Formula  Space group  System  Method  Remark  Result  expt.
Pd5AgSb  #123  -  r2SCAN  -  elastic stiffness C11 176 GPa; elastic stiffness C12 122 GPa; elastic stiffness C13 134 GPa; elastic stiffness C33 181 GPa; elastic stiffness C44 62.5 GPa; elastic stiffness C66 51.6 GPa  -
Ca2Sb  I4/mmm  at 300 K  r2SCAN+rVV10  -  percentage ratio of third-order to harmonic forces under classical thermal sampling 17; 100 × τ_4ph⁻¹/τ_total⁻¹ for heat-carrying modes 11; percentage contribution of tunneling to thermal conductivity 4  -
Ca2Pt2Zn  #71  -  PBEsol  -  min. optical phonon freq. at Γ (imag. as negative) 94.49 1/cm  -
BeZn3S3Se  #160  -  r2SCAN  -  min. optical phonon freq. at Γ (imag. as negative) 89.72 1/cm; phonon thermal conductivity along the c-axis at 300 K 16.86 W/m-K  -
orthorhombic CaFeO3  -  neutral O monovacancy, in the oxygen-rich limit  r2SCAN+U  -  defect formation enthalpy ΔHf 1.02 eV  -
a-AlSiHfON (21.4 at.% Al, 10.3 at.% Si, 7.9 at.% Hf, 43.4 at.% O and 16.9 at.% N)  -  -  r2SCAN+rVV10  a learned potential made the glass  gravimetric density 4.596 g/cm³; E-modulus 161.323 GPa; mean number of nearest neighbours around a cation 4.704; mean bond distance 1.885 angstrom; formation energy per atom -2.653 eV per atom  -
SrTaN2  #166  lattice fixed to that of CaTaN2  HSE06  -  min. optical phonon freq. at Γ (imag. as negative) 144.2 1/cm  -
SmNi2Sb2  #129  -  r2SCAN  -  E_form -0.66 eV per atom  -
monoclinic ZrO2  -  La at the Zr position  HSE06  -  net magnetic moment of the defect with charge 0 1 Bohr magnetons; net magnetic moment of the defect with charge -1 0 Bohr magnetons  -
hexagonal TaB2(10-12)/cubic SrTe(100) interface  -  -  r2SCAN+rVV10  this method failed a lab check: work of separation  work of separation W_sep 1.34 J/m2  -
BaSrCa2Ge2  #31  lattice fixed to that of BaSrCa2Sn2  HSE06  -  average distance from each atom to its closest neighbor 3.291 angstrom; average Ge-site bond length (9 nearest neighbors) 3.508 angstrom  -
CoRhAs  #62  -  r2SCAN  -  bulk modulus K 203 GPa  -
LaCu3O6  #123  -  r2SCAN  -  net magnetic moment μ 0.00 μB/atom  -
PbH2F6  #15  -  r2SCAN+rVV10  -  electron m* at 24° relative to the c axis 0.64 m_0; effective electron mass in the b direction 0.83 m_0; electron effective mass along an axis tilted 14 degrees from [101] 0.92 m_0  -
rutile GeO2  -  [001] axis strained uniaxially by +2%  PBEsol  -  E_strain 4.576 meV atom⁻¹; σ (uniaxial, tension positive) 7.673 GPa  -
Ba3SnO5  #140  -  r2SCAN  -  electronic part of the relative permittivity at the r²SCAN level 3.84  -
C30H32N2O2  P-1  at 1 GPa  rVV10  -  mean atomic volume 8.0 A^3/atom  C30H32N2O2 (P-1) at ambient pressure: volume 9.14 Å³/atom (293 K, diffraction)
Ga4SnSb2Te  I-42m  -  PBEsol  -  C44 34.18 GPa; isotropic Poisson ratio (VRH) 0.258; longitudinal wave speed cL in a polycrystal 3.889 km/s; polycrystalline transverse sound velocity 2.222 km/s; ΘD (elastic) 239.1 K  -
C15 YIr2  #227  -  PBEsol+SOC  -  bulk resistivity at room temperature 150.0 uOhm cm  -
ZrCuZn11  #12  -  r2SCAN  -  wavelength of the dip in reflectivity 530 nm; dip reflectance 53 %  -
Sb2SeS2  #12  -  r2SCAN+rVV10  -  elastic stiffness C11 25.2 GPa; elastic stiffness C12 17.0 GPa; elastic stiffness C13 10.5 GPa; elastic stiffness C22 94.1 GPa; elastic stiffness C23 16.2 GPa; elastic stiffness C33 22.3 GPa  -
Zr2OsPtBi2  #122  -  r2SCAN  -  average net Bader charge per Zr atom 1.63 e; average net Bader charge per Os atom -1.56 e; average net Bader charge per Pt atom -1.61 e; average net Bader charge per Bi atom -0.05 e  -
NaAcN2H2  #8  -  r2SCAN+U ΔSCF, scaled to measurement  -  estimated position of the lowest-energy 4f–5d absorption of trivalent cerium 2.51 eV  -
Rb2Mo3O10  C2/c  -  r2SCAN  -  E_form -2.21 eV per atom  -
InAl2N3  Cmc21  -  r2SCAN  -  elastic stiffness C44 95.9 GPa; elastic stiffness C55 94.1 GPa; elastic stiffness C66 103 GPa  -
AgCuAsO4  #82  -  r2SCAN  -  energy separation to the next valence band of the same spin 0.01 eV  -
PdCo2Si4  #166  -  MACE-MPA-0 (machine-learned potential)  without LO-TO splitting  highest Γ-point phonon frequency 358 1/cm  -
Hf2Pb2N  #164  (0001) surface  r2SCAN  -  WF 4.43 eV  -
AlVO4  #2  -  r2SCAN  -  hole effective mass mh* at 9° from [010] 3.6 m_0; effective mass of holes at 21° to the ab-plane normal 7.2 m_0; valence-band hole effective mass at an angle of 29° to a 14 m_0  -
CsRuTeO6  Imma  -  HSE06  -  calculated Eg (direct) 2.18 eV  -
Sr2Pa(SH)S4  #36  -  r2SCAN  -  elastic stiffness C44 20.6 GPa; elastic stiffness C55 24.3 GPa; elastic stiffness C66 20.3 GPa  -
Mo3B  Cmcm  -  r2SCAN  -  wavelength of the dip in reflectivity 420 nm; dip reflectance 55 %  -